Simulation summary

When cubic Ba(IO₃)₂ (barium iodate) (Pa3̄) is calculated with HSEsol, the volume is 22.6 Å³/atom.
We ran r2SCAN on L21 GdAg₂In and found that its volume is 21.4 Å³/atom. Experimentally, it has a volume of 21.12 Å³/atom (diffraction).
We ran PBEsol on B1 magnesium sulfide (+2% biaxial strain in the (001) plane) and found that its volume is 17.9 Å³/atom. Measurements on unstrained MgS (Fm-3m) find a volume of 17.61 Å³/atom (diffraction).
When AlB2-type ZrB2 (P6/mmm) is calculated with r2SCAN, the volume is 10.3 Å³/atom. When it is measured, the volume is 10.18 Å³/atom (diffraction).
When rutile germanium dioxide (at 3 GPa) is calculated with rigid-ion Morse (force field), the volume is 9.3 Å³/atom. In experiments on GeO2 (P42/mnm) at ambient pressure, the volume is 9.26 Å³/atom (diffraction).
We ran r2SCAN on rhombohedral Ba₃(AsO₄)₂ (barium arsenate) (R3̄m) and found that its volume is 15.8 Å³/atom. When it is measured, the volume is 15.63 Å³/atom (diffraction).
When trigonal ZrNbAlC (P3̄m1) is calculated with r2SCAN, the volume is 15.9 Å³/atom.
When rhombohedral K₃SbS₃ (potassium thioantimonite) (R3m) is calculated with r2SCAN, the volume is 30.6 Å³/atom.
When zircon-type yttrium arsenate (I4₁/amd) is calculated with PBE, the volume is 13.6 Å³/atom. In experiments on YAsO4 (I41/amd), the volume is 12.40 Å³/atom (diffraction).
We ran r2SCAN on rock salt silver chloride and found that its volume is 21.3 Å³/atom. In experiments on it, the volume is 21.33 Å³/atom (diffraction).
When cubic CsNa₂As (Fm3̄m) is calculated with r2SCAN, the volume is 28.7 Å³/atom.
When Zr2PtNi (Amm2) is calculated with PBEsol, the volume is 17.6 Å³/atom.
We ran r2SCAN on cubic PdAg₃ (Pm3̄m) and found that its volume is 16.6 Å³/atom.
We ran r2SCAN on monoclinic Na₄ReN₃ (Cc) and found that its volume is 16.3 Å³/atom.
When trigonal ScAlNAs (P3m1) is calculated with r2SCAN, the volume is 18.0 Å³/atom.
When rhombohedral MgAl₃ZrN₅ (R3m) is calculated with r2SCAN, the volume is 10.9 Å³/atom.
We ran r2SCAN on CsTlO2 (I4/mcm) and found that its volume is 23.4 Å³/atom.
When tetragonal BaPb₃ZnF₁₀ (I4mm) is calculated with r2SCAN, the volume is 15.7 Å³/atom.
We ran CHGNet 0.3.0 (machine-learned potential) on trigonal CoPtNi₄Cu₂ (P3m1) (at 2.5 GPa) and found that its volume is 11.7 Å³/atom.
When CsBaSbP6 (P21/m) (no spin) is calculated with r2SCAN+rVV10, the volume is 31.6 Å³/atom.
When sphalerite zinc selenide (at 1 GPa) is calculated with PBE, the volume is 23.2 Å³/atom. Experiment gives ZnSe (F-43m) at ambient pressure a volume of 22.76 Å³/atom (diffraction).
We ran r2SCAN+U on orthorhombic K₂Co₂O₅ (Fdd2) and found that its volume is 15.8 Å³/atom.
We ran r2SCAN on tetragonal ScInN₂ (P4/mmm) and found that its volume is 12.0 Å³/atom.
When trigonal ErCuS₂ (P3m1) is calculated with rev-vdW-DF2, the volume is 19.8 Å³/atom. Measurements on ErCuS2 (Pnma) find a volume of 20.58 Å³/atom (diffraction).